Computed values

## ScNiPtIn (space group F$\bar{4}$3m)
r2SCAN meta-GGA results
energy above hull: 45 meV/atom
cohesive energy: 4.94 eV/atom
states at Fermi level: 0.46 per eV per atom
unenhanced Sommerfeld coefficient: 4.32 mJ/(mol K²)
density: 10.45 g/cm³
formation energy with spin-orbit coupling: -0.734 eV/atom

## NiSi (nickel monosilicide) (space group Pmmn)
PBEsol+DMFT results
electronic heat capacity coefficient γ: 1.356 mJ/(mol K²)
experimental value: NiSi (Pnma): Sommerfeld coefficient 1.73 mJ/(mol K²)

## CoNiCu$_6$ (space group Cmmm)
PBEsol+DMFT results
electronic heat capacity coefficient γ: 36.128 mJ/(mol K²)

## an amorphous solid of 71.0% B2O3, 20.0% BaO, 9.0% Al2O3 by moles
r2SCAN+rVV10 results
remark: a learned potential made the glass
vibrational entropy at 300 K: 1.79 k_B per atom
zero-point energy: 119 meV/atom

## YRh$_2$Zn$_3$ (space group P6/mmm)
PBEsol+DMFT results
electronic heat capacity coefficient γ: 7.146 mJ/(mol K²)

## InCo3N (space group Pm-3m)
PBEsol+DMFT results
electronic heat capacity coefficient γ: 36.730 mJ/(mol K²)

## Ti5Mn4Cu (space group P4/mmm), (110) surface, 4.2 Å film
PBEsol+DMFT results
electronic heat capacity coefficient γ: 108.6 mJ/(mol K²)

## D022 niobium trialuminide (NbAl3) (space group I4/mmm), +1% biaxial strain in the (110) plane
PBEsol+DMFT results
electronic heat capacity coefficient γ: 1.716 mJ/(mol K²)

## B2 RuTi (space group Pm$\bar{3}$m)
DFT (PBEsol) results
mean linear thermal expansion coefficient at 300 K: 6.421 10⁻⁶/K
mean Grüneisen parameter at 300 K: 1.678
heat capacity at constant pressure at 300 K: 46.14 J/(mol K)
entropy at 298.15 K: 52.12 J/(mol K)

## Mn3Co4Ge6 (space group Cmm2)
r2SCAN meta-GGA results
energy above hull: 118 meV/atom
cohesive energy: 4.07 eV/atom
states at Fermi level: 0.28 per eV per atom
unenhanced Sommerfeld coefficient: 8.6 mJ/(mol K²)
density: 8.06 g/cm³

## Ca2AgIn (space group P4/mmm)
r2SCAN meta-GGA results
energy above hull: 33 meV/atom
cohesive energy: 2.77 eV/atom
states at Fermi level: 0.60 per eV per atom
unenhanced Sommerfeld coefficient: 5.68 mJ/(mol K²)
density: 4.70 g/cm³

## AuBi2As (space group R-3m)
r2SCAN+rVV10 results
energy above hull: 53 meV/atom
cohesive energy: 2.96 eV/atom
states at Fermi level: 0.43 per eV per atom
unenhanced Sommerfeld coefficient: 4.08 mJ/(mol K²)
density: 11.18 g/cm³
formation energy with spin-orbit coupling: 0.079 eV/atom